compound  symmetry  system  method  remark  computed band gap [eV]  observed
AgVCl6  C2/c  -  HSE06  -  1.49  -
LiNi2O4  P2/m  -  r2SCAN  -  0.16  -
bismuth uranate  P-3m1  -  HSE06  -  2.68  -
InAlSe3  Cmc21  -  HSE06+D3  -  2.06  -
KBaCaNbO5  P4/nmm  -  r2SCAN  -  3.82  -
CdSb2Po2I4  P3m1  -  HSE06+D3  -  0.84  -
gold(I) sulfide  Pn-3m  -  HSE06@PBE  -  2.70  -
Na4SnSe4  P-421c  -  HSE06  -  2.48  Na4SnSe4 (tetragonal): band gap 2.17 eV (single crystal)
TiNbGe2  Amm2  +1.5% biaxial strain in the (100) plane  r2SCAN+SOC  -  0.00  -
Sr2BiSbO6  P21/c  -  r2SCAN  -  2.60  -
ScGaN2  P3m1  -  r2SCAN  -  2.66  -
CaMg2As2  P-3m1  pressurized to 4 GPa  AM05  -  1.05  -
antifluorite potassium sulfide  -  pressurized to 8 GPa  HSE06@PBE  -  4.05  -
Mg2PdAl  P63/mmc  -  PBEsol  -  0.00  -
Li2CoGeO4  Pc  -  PBE  -  1.17  -
Ti2RuAl  P3m1  -  PBE  -  0.00  -
Al3NP2  P3m1  -  LDA  doubtful: the gap is so narrow that the bands may be crossed or inverted  0.05  -
Ca7Se6Cl2  Fm-3m  -  DD-r2SCANH with spin-orbit coupling  -  3.17  -
KNa2AuH5  I4/mcm  -  r2SCAN  -  0.00  -
Ba2SnBi2  Immm  -  r2SCAN+rVV10  -  0.00  -
bismuth oxychloride  Pnma  -  HSE06  -  4.06  BiOCl (P4/nmm): band gap 3.46 eV (298 K, indirect, optical absorption)
Hf2ZrGeO8  Amm2  -  HSE06@PBE  -  4.02  -
elpasolite K2NaTiF6  -  -  PBE  -  0.27  -
ferric oxide  Cm  -  r2SCAN+U  -  1.68  Fe2O3 (α): band gap 2.2 eV (300 K, indirect)
SrCaIrH5  P4/nmm  -  HSE06  -  1.32  -
TaWMoAs3  P3m1  -  revTPSS  -  0.00  -
wurtzite BeO  P63mc  -  GW (G0W0@PBEsol)  -  10.39  band gap 10.6 eV (wurtzite)
CaCu2TeBr2  P-3m1  -  HSEsol  -  0.29  -
scheelite-type strontium molybdate  I41/a  -  HSE06  -  5.20  -
B1 cesium iodide  -  -  LDA  -  3.84  CsI (CsCl type, Pm-3m): band gap 6.1 eV
Pb2YNbO6  Fm-3m  -  PBE  -  2.32  -
YGaN2  P3m1  -  PBEsol  -  0.92  -